Measured properties

SrZrO3 (tetragonal, I4/mcm, 20 atoms per cell, high-temperature form, above 900 C) | lab-measured | conventional cell volume 283.9 Å³, or 14.20 Å³ per atom
AuPb2 (Fe2B type, I4/mcm, Z = 4) | lab-measured | conventional cell volume 301.6 Å³, or 25.13 Å³ per atom
CaNb2O4 (Pbcm, Z = 4, diffraction) | lab-measured | conventional cell volume 351.3 Å³, or 12.55 Å³ per atom
YbB12 (UB12 type, Fm-3m, 52 atoms per cell) | lab-measured | conventional cell volume 417 Å³, or 8.02 Å³ per atom
FeNiN (filled-up AuCu I type (tP3), P4/mmm, 3 atoms per cell) | lab-measured | conventional cell volume 29.74 Å³, or 9.91 Å³ per atom
Sc2TiRh5B2 (P4/mbm, Z = 2, 298 K) | lab-measured | conventional cell volume 267 Å³, or 13.35 Å³ per atom
C16H8Br6IS12 (P-1, Z = 1, 293 K, diffraction) | lab-measured | conventional cell volume 749.5 Å³, or 17.43 Å³ per atom
Ca2PN3 (Cmce, Z = 8, single crystal, 293 K, single-crystal X-ray diffraction) | lab-measured | conventional cell volume 605 Å³, or 12.60 Å³ per atom
Ba6Ca6Tl5Cu9O29 (P4/mmm, 55 atoms per cell, diffraction) | lab-measured | conventional cell volume 760 Å³, or 13.82 Å³ per atom
Si3N4 (cubic spinel (c-Si3N4), Fd-3m, Z = 8, 0 K, synchrotron x-ray powder diffraction) | lab-measured | conventional cell volume 462.3 Å³, or 8.26 Å³ per atom
K2CO3 (α, P63/mmc, Z = 2, 823 K) | lab-measured | conventional cell volume 205.7 Å³, or 17.14 Å³ per atom
GaSe (γ (3R), R3m, hexagonal axes, 12 atoms per cell) | lab-measured | conventional cell volume 292 Å³, or 24.33 Å³ per atom
IrGe4 (hexagonal, P3121, 15 atoms per cell) | lab-measured | conventional cell volume 259.6 Å³, or 17.31 Å³ per atom
BaGd2Si3O10 (P21/m, 32 atoms per cell, diffraction) | lab-measured | conventional cell volume 442.7 Å³, or 13.84 Å³ per atom
K2ZnCl4 (Pna21, 84 atoms per cell, diffraction) | lab-measured | conventional cell volume 2481 Å³, or 29.54 Å³ per atom
EuHSO5 (P21/c, 32 atoms per cell, 293 K, diffraction) | lab-measured | conventional cell volume 353.6 Å³, or 11.05 Å³ per atom